Computed values

Ag2BiO3 [Pnn2]; AMSET without the carriers' screening of phonons (r²SCAN's bands fitted to HSE06's, with spin-orbit coupling); ratio of POP to total scattering rate for electrons in the pristine crystal at T = 900 K 73 %; n-type power factor anisotropy at 900 K (AMSET, best-axis peak over worst-axis value at the same doping) 1.7; maximum n-type power factor along the best axis at 900 K (AMSET) 1.7 μW/(cm K²); electron conductivity σ_n at 900 K (10¹⁹ electrons/cm³, AMSET) 1 S/cm; electron mobility at n = 10¹⁹ cm⁻³ and 900 K (AMSET) 0.0 cm² V⁻¹ s⁻¹
CeAc4N5 [I4]; DFT-r2SCAN; shortest Ce–N bond length 2.29 Å; shortest Ac–N bond length 2.59 Å
NbP3O9 [Cc]; DFT-r2SCAN; 300 K effective density of valence-band states N_V 2.4e+20 cm^-3; VB1–VB2 splitting in the spin channel of the VBM 0.00 eV
SnMoO4 [I4_1md]; DFT-r2SCAN; ΔE_f -1.96 eV/atom
germanium monosulfide [P4/nmm]; r²SCAN+rVV10; hole effective mass m_h* in the (001) plane 0.094 m_e; c-axis hole effective mass 0.88 m_e [measured: GeS (orthorhombic layered, Pnma): hole mass 1.59 m_e (along b, 77 K, ARPES), hole mass 2.44 m_e (along c, 77 K, ARPES)]
palladium dioxide [P-3m1]; LDA+U (remark: doubtful: it relaxed to a cell whose proportions differ from the given one's by over 8%); lowest ω_opt(Γ) (< 0 if imaginary) 512.1 cm-1
Y2NiPt4Ga3 [P-4m2]; DFT-r2SCAN; density of electronic states at ε_F 0.47 per eV per atom
Lu3B5O12 [Pmna], C on O's site, site 4g at 0.25 0.66 0.25; r²SCAN with HSE06 band edges (remark: further charges may be stable); PL FWHM (300 K, electron capture, initial charge 0) 0.90 eV
Co3Ni2Pt2 [C2/m]; DFT-r2SCAN; average atomic basin volume of cobalt from Bader analysis 10.2 Å³; average atomic basin volume of nickel from Bader analysis 10.5 Å³; average atomic basin volume of platinum from Bader analysis 16.8 Å³
SrPa4O10 [I4/mmm]; DFT-r2SCAN; average atomic basin volume of strontium from Bader analysis 15.6 Å³; average atomic basin volume of protactinium from Bader analysis 15.8 Å³; average atomic basin volume of oxygen from Bader analysis 12.7 Å³
K2NiF4-type strontium orthotitanate, [001]–[110] shear strain: +2.25%; DFT-r2SCAN; lowest ω_opt(Γ) (< 0 if imaginary) 118.3 cm-1; mean κ_lat (T = 300 K) 6.299 W/(m·K); in-plane (⊥ c) lattice thermal conductivity at 300 K 6.807 W/(m·K); c-axis phonon thermal conductivity κ_ph at T = 300 K 5.282 W/(m·K); mean κ_lat of the monoisotopic crystal at T = 300 K 6.322 W/(m·K) [measured: Sr2TiO4 (I4/mmm): thermal conductivity 2.9 W/(m K) (film, 200 nm, along c, 295 K, time-domain thermoreflectance)]
CsTbZnSe3 [Cmcm], self-trapped hole; r²SCAN+rVV10 (remark: no self-trapped carrier was found); E_ST 0.00 eV
ZrSnGe [Fdd2]; DFT-r2SCAN; calculated energy gap 0.00 eV
Hf4In2BN [P-3m1]; rVV10; average DOS within approximately ±0.4 eV of the Fermi level 0.392 states/eV per atom
Ca5Ge3/Si(100) interface; r²SCAN with HSE06 band edges; n-type barrier height 0.646 eV; p-type barrier height 0.473 eV
monoclinic ZrO2 [P21/c], F on O's site next to Ga on Zr's site; DFT-HSE06; M_tot (q = +1) 1 μ_B; M_tot (q = 0) 0 μ_B; M_tot (q = -2) 0 μ_B
RbTl2UI6 [R3]; r²SCAN+U; total magnetic moment per atom 0.30 μB per atom
Rb2ZrClI3Br2 [Cm]; DFT-HSE06; calculated energy gap 2.96 eV
a-ZnO-GeO2-In2O3 (32 mol% GeO2 and 10.5 mol% In2O3, balance ZnO); DFT-r2SCAN (remark: a learned potential made the glass); ε_s 11.305
C5H4N2O3Se2 [P-1], under 1.5 GPa; optB86b-vdW; calculated energy gap 1.97 eV
LaTiTaO6 [Pna2_1]; DFT-r2SCAN; mean LO phonon frequency ω_LO 76 meV
barium disulfide [C2/c], nitrogen-on-sulfur substitution (N_S); DFT-HSE06; (0/+) CTL above the VBM 1.06 eV; (0/+) CTL below the CBM 1.64 eV; (-/0) CTL above the VBM 2.09 eV; (-/0) CTL below the CBM 0.62 eV
Rb2GdScS4 [P-3m1]; r²SCAN+rVV10; mean atomic volume 25.7 A^3/atom
Pd5AuSn3 [P63/mcm], at 5 GPa; DFT-r2SCAN; lattice constant a 7.880 Å; c lattice constant 5.564 Å; mass density 12.04 g/cm³; mean distance to the closest neighbouring atom 2.665 Å; shortest Pd–neighbor distance in the first coordination shell 2.610 Å; distance from palladium to the furthest atom in its first coordination sphere 3.087 Å
LaGaIn2O6 [R-3]; DFT-PBEsol; lowest ω_opt(Γ) (< 0 if imaginary) 101.7 cm-1; average ε_∞ 4.244; direction-averaged n(0) 2.060; birefringence (n_e − n_o) -0.056
ordered Hf0.5Ti0.5O2 [P2/c], titanium interstitial (Ti_i); r²SCAN with HSE06 band edges (remark: further charges may be stable); 0–0 transition energy for hole capture starting from charge state +3 3.25 eV; relaxation energy for hole capture in charge state +3 0.74 eV; mean phonon energy ħω for hole capture at q = +3 73 meV; lower bound on the Huang–Rhys factor S for hole capture in charge state +3 10.1; classical barrier for nonradiative hole capture in charge state +3 2.13 eV; emission peak energy for radiative hole capture in charge state +3 2.51 eV
Fe2CoAuN [P4/mmm]; DFT-r2SCAN; ρ × λ (worst axis) 13.9 ×10⁻¹⁶ Ω m²; current spin polarisation P 5 %
Ba2ZnMoO6 [Pmc21]; DFT-r2SCAN; electronic contribution to the dielectric constant from r2SCAN 4.01
Mg2CaBN3 [P6_3/mmc], -1.5% biaxial strain parallel to (0001); DFT-r2SCAN (remark: without LO-TO splitting); highest optical phonon frequency at Γ 1799 cm-1
CaRh3SiGe [P-6m2]; DFT-r2SCAN; mass density 7.509 g/cm³; mean distance to the closest neighbouring atom 2.560 Å; lattice constant a 5.617 Å; c lattice constant 3.638 Å; ⟨d_NN⟩ (Si site, 6-fold coordination) 2.415 Å
WPt12Ga3 [P4/mmm]; DFT-r2SCAN; unscreened plasma frequency 2.42 eV; Fermi-surface rms average of v_F 2.61 ×10⁵ m/s; product of resistivity and mean free path 23.7 ×10⁻¹⁶ Ω m²; minimum plasma energy ħω_p 1.73 eV; maximum plasma frequency 2.71 eV; resistivity–mean free path product along the best axis 19.0 ×10⁻¹⁶ Ω m²
Mg2IrAg [P4/mmm]; DFT-r2SCAN; abs. cross section per particle volume (small sphere in water, 400–700 nm) 21 μm²/μm³; abs. cross section per particle volume (small sphere in water, 700–1350 nm) 4.0 μm²/μm³